DFT results

formula  space group  system  theory  remark  result  measured
diamond-cubic Ge  -  substitutional Bi atom (Bi$_{\mathrm{Ge}}$), sublattice concentration 1/32  DFT-HSE06  -  calculated maximum gap around the Fermi energy 0.361 eV; calculated HOMO-LUMO gap 0.000 eV  -
orthorhombic Cd$_2$SnO$_4$  Pbam  Li-on-Cd substitution (Li$_{\mathrm{Cd}}$), sublattice concentration 1/8  HSEsol  doubtful: a hybrid seldom loses a moment, so this one has probably kept a false state from its start  calculated maximum gap around the Fermi energy 1.733 eV; calculated HOMO-LUMO gap 0.000 eV; net spin magnetic moment per cell 0.000 Bohr magnetons; largest single-site spin moment (m$_{max}$) 0.110 Bohr magnetons  -
trirutile-type NiTa$_2$O$_6$  -  Sn-on-Ni substitution (Sn$_{\mathrm{Ni}}$), sublattice concentration 1/4  DFT-PBEsol  -  calculated maximum gap around the Fermi energy 0.606 eV; calculated HOMO-LUMO gap 0.000 eV  -
triclinic AgP$_2$BiS$_6$  P$\bar{1}$  Zr-on-Bi substitution (Zr$_{\mathrm{Bi}}$), sublattice concentration 1/4  DFT-HSE06  -  calculated maximum gap around the Fermi energy 1.168 eV; calculated HOMO-LUMO gap 0.997 eV; net spin magnetic moment per cell 1 Bohr magnetons; largest single-site spin moment (m$_{max}$) 0.560 Bohr magnetons  undoped AgP2BiS6 (P-1): band gap = 1.7 eV (powder, 295 K, diffuse reflectance)
Cs2NbOCl5  I4mm  neutral Cl vacancy (site 2 of 2), 36-atom cell  DFT-PBEsol  -  calculated maximum gap around the Fermi energy 2.316 eV; calculated HOMO-LUMO gap 0.000 eV  -
monoclinic Ta$_2$SnO$_6$  C2/c  vanadium-on-Sn substitution, sublattice concentration 1/4  DFT-r2SCAN  doubtful  calculated maximum gap around the Fermi energy 1.246 eV  -
MnPt$_3$O$_8$  -  Sb-on-Pt substitution (Sb$_{\mathrm{Pt}}$) in a sheet, sublattice concentration 1/9  HISS  doubtful: the cell may not be fully relaxed  calculated maximum gap around the Fermi energy 1.236 eV; calculated HOMO-LUMO gap 1.236 eV; largest single-site spin moment (m$_{max}$) 3.487 Bohr magnetons  -
K2MgCl2I2  I4/mmm  Te substituting for Cl, 1 in 10  DFT-PBEsol  -  calculated maximum gap around the Fermi energy 2.281 eV; calculated HOMO-LUMO gap 0.415 eV  -
tetragonal Tl$_3$CoCl$_5$  I4/mcm  neutral Tl vacancy defect (v$_{\mathrm{Tl}}$) (10-fold site), 36-atom simulation cell  DFT-HSE06  doubtful: the cell's symmetry or starting geometry may have kept it from a lower structure  calculated maximum gap around the Fermi energy 3.326 eV; largest single-site spin moment (m$_{max}$) 2.645 Bohr magnetons; calculated HOMO-LUMO gap 0.000 eV  -
orthorhombic Sc$_2$TiO$_5$  Cmc2$_1$  Mn-on-Sc substitution (Mn$_{\mathrm{Sc}}$) (site 1 of 2), sublattice concentration 1/12  DFT-r2SCAN  -  calculated maximum gap around the Fermi energy 1.499 eV; calculated HOMO-LUMO gap 1.499 eV  -
tetragonal Cs$_2$PdCl$_4$  P4/mmm  Rb-on-Cs substitution (Rb$_{\mathrm{Cs}}$), x_Rb = 12.5%  r2SCANh  -  calculated maximum gap around the Fermi energy 2.953 eV; calculated HOMO-LUMO gap 2.953 eV  -
Ba2Ca2PBiO  I4mm  neutral Ba vacancy (14-fold site), 35-atom cell  AM05  doubtful: the moment doesn't fit the electron count, so bands are partly filled on this k-mesh  calculated maximum gap around the Fermi energy 0.742 eV; calculated HOMO-LUMO gap 0.000 eV  -
corundum-type Ga$_2$O$_3$  -  Hf-on-Ga substitution (Hf$_{\mathrm{Ga}}$), x_Hf = 3.57%  DFT-HSE06  -  calculated maximum gap around the Fermi energy 4.363 eV; calculated HOMO-LUMO gap 0.000 eV  undoped Ga2O3 (α, corundum, R-3c): band gap = 5.1 eV
monoclinic TiGeSi$_2$O$_8$  Pm  Al-on-Ge substitution (Al$_{\mathrm{Ge}}$), sublattice concentration 1/4  DFT-HSE06  -  calculated maximum gap around the Fermi energy 2.874 eV; calculated HOMO-LUMO gap 0.000 eV  -
Cd4ZnSeTe4  Cm  neutral Te vacancy (site 1 of 4), 30-atom cell  DFT-HSE06  -  calculated maximum gap around the Fermi energy 1.338 eV; calculated HOMO-LUMO gap 1.338 eV  -
InGa2P3  P2  neutral P vacancy (next to 3 Ga and 1 In), 24-atom cell  DFT-HSE06  -  calculated maximum gap around the Fermi energy 0.538 eV  -
InAlSe$_3$  -  neutral Se vacancy defect (v$_{\mathrm{Se}}$) (next to 1 Al) in a sheet, 45-atom simulation cell  HISS  -  calculated maximum gap around the Fermi energy 2.540 eV; calculated HOMO-LUMO gap 2.540 eV  -
monoclinic ZrGeO$_4$  C2/c  Ir-on-Ge substitution (Ir$_{\mathrm{Ge}}$), sublattice concentration 1/4  DFT-HSE06  -  calculated maximum gap around the Fermi energy 1.874 eV; calculated HOMO-LUMO gap 1.874 eV; net spin magnetic moment per cell 1 Bohr magnetons; largest single-site spin moment (m$_{max}$) 0.707 Bohr magnetons  -
tetragonal SrTiO3  I4/mcm  Ni substituting for Ti, 1 in 8  DFT-PBEsol  -  calculated maximum gap around the Fermi energy 0.565 eV  undoped SrTiO3 (perovskite, I4/mcm): band gap = 3.22 eV (single crystal, 8 K, photoluminescence)
Cs2RbScAt6  Fm-3m  -  SCAN  -  calculated maximum gap around the Fermi energy 2.418 eV; calculated HOMO-LUMO gap 2.418 eV  -
rhombohedral CdGaSbSe  R3m  S-on-Sb substitution (S$_{\mathrm{Sb}}$), sublattice concentration 1/13  DFT-HSE06  -  calculated maximum gap around the Fermi energy 0.786 eV; calculated HOMO-LUMO gap 0.000 eV  -
Zn4SeTe3  P3m1  -  DFT (LDA)  -  calculated maximum gap around the Fermi energy 0.445 eV; calculated HOMO-LUMO gap 0.445 eV  -
monoclinic SrCa$_3$Hf$_4$O$_{12}$  Pm  Ba-on-Ca substitution (Ba$_{\mathrm{Ca}}$) (site 2 of 3), sublattice concentration 1/6  DFT-HSE06  -  calculated maximum gap around the Fermi energy 5.983 eV; calculated HOMO-LUMO gap 5.983 eV  -
orthorhombic InAl$_3$AsSb$_3$  Amm2  -  DFT-HSE06  -  calculated maximum gap around the Fermi energy 1.009 eV; calculated HOMO-LUMO gap 1.009 eV  -
monoclinic Mg$_3$CdZn$_3$O$_7$  Cm  neutral Mg vacancy defect (v$_{\mathrm{Mg}}$) (site 3 of 3), 28-atom simulation cell  DFT-PBEsol  -  calculated maximum gap around the Fermi energy 1.127 eV; calculated HOMO-LUMO gap 0.000 eV  -
monoclinic Ga$_2$AlTe$_3$  C2/m  neutral Xe interstitial (Xe$_{\mathrm{i}}$), 36-atom simulation cell  HSE06+D3(BJ)  -  calculated maximum gap around the Fermi energy 1.093 eV; calculated HOMO-LUMO gap 1.093 eV  -
tetragonal TiS$_2$  I4/m  neutral Ti vacancy defect (v$_{\mathrm{Ti}}$), 36-atom simulation cell  DFT-HSE06  -  calculated maximum gap around the Fermi energy 1.425 eV; calculated HOMO-LUMO gap 1.425 eV  undoped TiS2 (P-3m1): band gap = 0.2 eV (approximate, degenerate semiconductor)
orthorhombic CsMnO$_4$  Pnma  Re-on-Mn substitution (Re$_{\mathrm{Mn}}$), sublattice concentration 1/4  DFT-PBEsol  -  calculated maximum gap around the Fermi energy 2.274 eV; calculated HOMO-LUMO gap 2.274 eV  -
H2MoO3Cl2  Pmn21  W substituting for Mo, 1 in 4  DD-RSH-CAM  -  calculated maximum gap around the Fermi energy 4.401 eV; calculated HOMO-LUMO gap 4.401 eV  -
MgO  Ibam  F substituting for O (site 1 of 3), 1 in 24  r2SCAN+rVV10  -  calculated maximum gap around the Fermi energy 3.573 eV; calculated HOMO-LUMO gap 0.000 eV  undoped MgO (rock-salt, Fm-3m): band gap = 7.8 eV (approximate)
defect chalcopyrite MnGa$_2$Se$_4$  -  -  RS-DDH  -  calculated maximum gap around the Fermi energy 2.373 eV; calculated HOMO-LUMO gap 2.373 eV; largest single-site spin moment (m$_{max}$) 4.443 Bohr magnetons  band gap = 2.5 eV (single crystal, 298 K, optical absorption edge), ordered moment = 4.8 μB (for Mn, neutron powder diffraction at 4.2 and 3 K)
double perovskite Ba$_2$MgMoO$_6$  -  Sb-on-Mg substitution (Sb$_{\mathrm{Mg}}$), sublattice concentration 1/4  DFT-HSE06  -  calculated maximum gap around the Fermi energy 1.955 eV; calculated HOMO-LUMO gap 1.292 eV; net spin magnetic moment per cell 3 Bohr magnetons; largest single-site spin moment (m$_{max}$) 0.809 Bohr magnetons  undoped Ba2MgMoO6 (Fm-3m): band gap = 2.7 eV (powder, diffuse reflectance)